At the DFT-r2SCAN level, MnNiAu (Imm2) shows a DOS at EF with SOC of 0.33 per eV per atom.

According to DFT-r2SCAN, TiNb2Te4 (C2/m) has a stiffness coefficient c44 of 48.1 GPa, a stiffness coefficient c55 of 36.3 GPa, a stiffness coefficient c66 of 39.6 GPa, a stiffness coefficient c15 of -10.8 GPa, a stiffness coefficient c25 of 12.4 GPa and a stiffness coefficient c35 of 4.6 GPa.

At the DFT-r2SCAN level, TaFeNiAl (F-43m) shows a slope of ln(magnetic moment) vs. ln(volume) of 0.69 and a bulk modulus of elasticity of 202 GPa.

According to MACE-MPA-0 (a learned potential that was trained on PBE), at its own relaxed structure and not DFT's, A15 Ti3Au has a V/N of 16.5 Å3/atom. As measured, it has a volume of 16.54 Å³/atom (diffraction).